DFT results

formula	symmetry	case	method	remark	result	expt.
antifluorite Li2Te	Fm-3m	-	the RPA on the volume (on PBE's orbitals)	-	equilibrium volume V0 within the random phase approximation (RPA) 22.54 Å^3/atom	volume 22.93 Å³/atom (diffraction)
AlB2-type ZrB₂	-	-	DFT-PBEsol	-	lattice parameter a 3.156 Å; unit-cell parameter c 3.508 Å; mass density 6.191 g/cc; mean nearest-neighbour distance 2.058 Å; shortest B–neighbor distance in the first coordination shell 1.822 Å; longest B–neighbour distance in the first coordination sphere 1.822 Å	a = 3.169, c = 3.532 Å (C32), density 6.1 g/cm³ (pore-free)
Li₄V₃O₈	#212	-	r2SCAN+U	the magnetic order is undecided	maximum atomic magnetic moment μ_max 0.79 Bohr magnetons; magnetization 0.25 T	-
L12 AuCu₃	#221	-	PET-OMAD-S (machine-learned potential)	-	vL (polycrystal) 4.138 km s⁻¹; transverse acoustic velocity vT in polycrystalline form 1.961 km s⁻¹; Debye temperature from elastic constants 281.0 K	Debye temperature 285 K (calorimetric, low-temperature limit)
Ca(BH₄)₂	#152	compare: structure	DFT (LDA)	-	LDA equilibrium volume 8.85 Å^3/atom; energy of formation ΔEf (DFT-LDA) -0.419 eV per atom	-
L10 AuCu	-	-	DFT-PBEsol	-	ρλ perpendicular to the c-axis 7.734 10⁻¹⁶ Ω m²; ρλ along the c-axis 8.685 10⁻¹⁶ Ω m²	-
Zn₂Mn₃O₈	#166	-	DFT-r2SCAN	-	computed minimum direct band gap 1.57 eV	-
FeSi-type PtAl	-	-	LDA (VWN)	-	density of electronic states g(E) within roughly 0.2 eV on either side of the Fermi level 0.168 states/eV per atom	-